{"compound": "rhombohedral Ba₂NCl", "space_group": "R-3m", "method": "DFT-PBEsol", "isotropic shear modulus μ (Hill approximation) [GPa]": 20.56, "isotropic Young's modulus in the Voigt–Reuss–Hill (VRH) scheme [GPa]": 53.69, "elastic constant C11 [GPa]": 71.23, "elastic constant C12 [GPa]": 30.86, "elastic constant C13 [GPa]": 32.20}
{"compound": "monoclinic Na₂ZnI₄", "space_group": "P2₁", "method": "DFT-PBE", "formation enthalpy [eV/atom]": -0.97}
{"compound": "monoclinic PdIBr", "space_group": "P2₁", "method": "HSE06+D3", "formation enthalpy [eV/atom]": -0.35}
{"compound": "α-germanium(II) telluride", "measured": "band gap 0.6 eV (distorted rock salt)", "method": "GW (G0W0@PBE)", "computed band-gap energy [eV]": 0.46}
{"compound": "tetragonal TiNbC₂", "space_group": "P4/mmm", "method": "PET-OMAD-S (machine-learned potential)", "V/N [Å3/atom]": 10.5}
{"compound": "orthorhombic CsBaRh₄Ge₄(010) surface", "space_group": "Cmmm", "method": "DFT (r2SCAN)", "work function Φ [eV]": 1.51}
{"compound": "tetragonal Ac₂O₂Te", "space_group": "I4/mmm", "method": "DD-r2SCANH with spin-orbit coupling", "DD-r2SCANH minimum direct gap minus fundamental gap [eV]": 0.07}
{"compound": "2H-SnS2", "space_group": "P-3m1", "method": "PBE+D3", "V/N [Å3/atom]": 23.4}
{"compound": "cubic PaNi₂", "space_group": "Fd-3m", "method": "PET-OMat, quasi-harmonic to first order, on a structure that the potential relaxed and DFT didn't", "direction-averaged linear CTE at 300 K (MLIP) [10⁻⁶/K]": 16.6, "mean linear thermal expansion coefficient from 300 to 1000 K predicted by a machine-learning potential [10⁻⁶/K]": 17.0, "MLIP-predicted mode-averaged Gruneisen parameter at T = 300 K": 2.86, "(∂P/∂T)_V at 300 K from a machine-learned interatomic potential [MPa/K]": 7.56, "axial thermal expansivity along a at T = 300 K using a machine-learned force field [10⁻⁶/K]": 16.6, "b-axis CTE at 300 K (ML potential) [10⁻⁶/K]": 16.6}
{"compound": "rhombohedral CaHgO₂", "space_group": "R-3m", "method": "DFT (r2SCAN)", "formation enthalpy [eV/atom]": -1.90}
{"compound": "Sc4AlSn", "space_group": "P-6m2", "method": "DFT-PBE", "largest local moment [Bohr magnetons]": 0.25, "magnetic polarization J [T]": 0.12, "Fermi-level spin polarization magnitude [%]": 17, "energy of the lowest non-ferromagnetic order relative to the ferromagnetic state [meV per magnetic atom]": 2.3}
{"compound": "ZnTe, doped with 10^19.3 cm⁻³ P, grown at 650 °C with anion share 1", "method": "VASP (PBEsol)", "log10 p (cm^-3)": 19.31, "acceptor level measured from the valence-band edge [eV]": 0.0447, "log₁₀ of the charge carried by compensating defects in e per cm³": 13.2, "solute supersaturation Δμ [eV]": 0.136}
{"compound": "NiAs-type magnesium monosulfide", "method": "DFT (LDA)", "min. optical phonon freq. at Γ (imag. as negative) [1/cm]": 179.1}
{"compound": "Mg3CoNi2", "space_group": "Fd-3m", "system": "double counting: fixed, kelvin: 600", "method": "PBEsol+DMFT at 600 K with a fixed double counting, paramagnetic", "charge gap of the paramagnetic DMFT solution [eV]": 0.0, "DMFT mass enhancement 1/Z": 1.8, "linear specific-heat coefficient γ (DMFT, per f.u.) [mJ/(mol K²)]": 28.0, "maximum persistent local magnetic moment along one axis in the paramagnetic state (DMFT) [Bohr magnetons]": 0.6, "largest DMFT instantaneous local moment m_inst along the spin quantisation axis [Bohr magnetons]": 1.49}
{"compound": "CsTm(SO4)2", "space_group": "P-3m1", "method": "DFT (r2SCAN)", "volumetric mass density [g/cm^3]": 3.78, "E_compound − E_competing phases [meV per atom]": -27}
{"compound": "orthorhombic Ba₂ThO₄", "space_group": "Cmce", "method": "hybrid DFT (HSE06)", "computed smallest direct band-gap energy Eg,dir [eV]": 4.79}
{"compound": "monoclinic InSe", "space_group": "C2/m", "system": "sheet, 3 layers", "method": "SevenNet-0+D3(BJ) (machine-learned potential)", "cleaving energy [J/m^2]": 0.50}
{"compound": "monoclinic PmTaO₄", "space_group": "C2/c", "method": "DFT (r2SCAN)", "remark": "without LO-TO splitting", "maximum zone-center phonon frequency (no LO-TO splitting) [1/cm]": 817}
{"compound": "orthorhombic SnS (stannous sulfide)", "space_group": "Cmmm", "measured": "SnS (Pnma): density 5.08 g/cm³ (288 to 298 K), cohesive energy 682 kJ/mol (heats of formation)", "method": "DFT-PBE", "volumetric mass density [g/cm^3]": 5.45, "cohesive energy [eV/atom]": 3.26, "Fermi-level density of states [per eV per atom]": 0.35}
{"compound": "monoclinic AgCO₂ (disilver oxalate)", "space_group": "P2₁/c", "method": "r2SCAN+rVV10", "minimum optical vibrational frequency [1/cm]": 37, "maximum phonon frequency ω_max at Γ (with NAC) [1/cm]": 1665, "total hyperbolic bandwidth [1/cm]": 267, "lowest polar phonon frequency [1/cm]": 69}
{"compound": "tetragonal RbSrPaO₄", "space_group": "I4mm", "method": "DFT (r2SCAN)", "volumetric mass density [g/cm^3]": 6.08, "cohesive energy [eV/atom]": 6.08}
{"compound": "Tl3PS4", "space_group": "R3m", "method": "r2SCAN+rVV10", "formation enthalpy [eV/atom]": -0.50}
{"compound": "hexagonal ordered InSe₀.₇₅S₀.₂₅", "space_group": "P-6m2", "method": "PBE+D3", "hole conductivity effective mass (directional harmonic mean) [m_e]": 0.130}
{"compound": "antiperovskite Lu₃InN", "method": "PET-OMAD-S (machine-learned potential)", "vL (polycrystal) [km s⁻¹]": 4.093, "polycrystalline transverse sound velocity [km s⁻¹]": 2.434, "θD from elastic constants [K]": 296.1}